D022 TiAl3 by rev-vdW-DF2 → volume per atom 15.9 Å3/atom
gallium selenide (Ga2Se5) in I4/m by PBE → volume per atom 26.5 Å3/atom
BaP2O5F2 in C2 by r2SCAN → volume per atom 17.4 Å3/atom
B2 NiAl(110) slab in Pm-3m, slab thickness = 8.1 Å by PBEsol → density of states within about 0.2 eV of the Fermi energy 0.511 states/eV per atom
NaLiSO4 in P63 by r2SCAN → crystal density 2.34 g/cm3, cohesive energy 4.39 eV per atom [experiment: NaLiSO4 (hexagonal, P31c): density = 2.54 g/cm³]
BaPb2F6 in I4/mmm by r2SCAN → total magnetic moment per atom 0.00 μ_B/atom
antiperovskite Ni3CdN, +1% biaxial strain parallel to (001) by PBEsol → volume per atom 11.1 Å3/atom [experiment: unstrained Ni3CdN (Pm-3m): volume = 11.40 Å³/atom (diffraction)]
WICl3 in Immm by the Bethe-Salpeter equation (on r2SCAN's bands) → E_b^BSE (lowest singlet exciton) 1.086 eV, energy spacing from the lowest singlet exciton (S_1) to the first nondark one 135 meV, exciton singlet–triplet splitting 226.2 meV
LaBiTe3 in C2/m by r2SCAN+rVV10 → heat of formation -0.99 eV per atom
Na2Sc2Sb2O in I4/mmm by r2SCAN+rVV10 → calculated electronic band gap 0.00 eV
RbSbBr6 in F-43m by r2SCAN+rVV10 → crystal density 3.91 g/cm3, energy above the lowest-energy combination of other phases 30 meV atom⁻¹, cohesive energy 2.44 eV per atom
Na2SiO3 in Cmc21 by r2SCAN+rVV10 → volume per atom 12.6 Å3/atom [experiment: volume = 12.58 Å³/atom (diffraction)]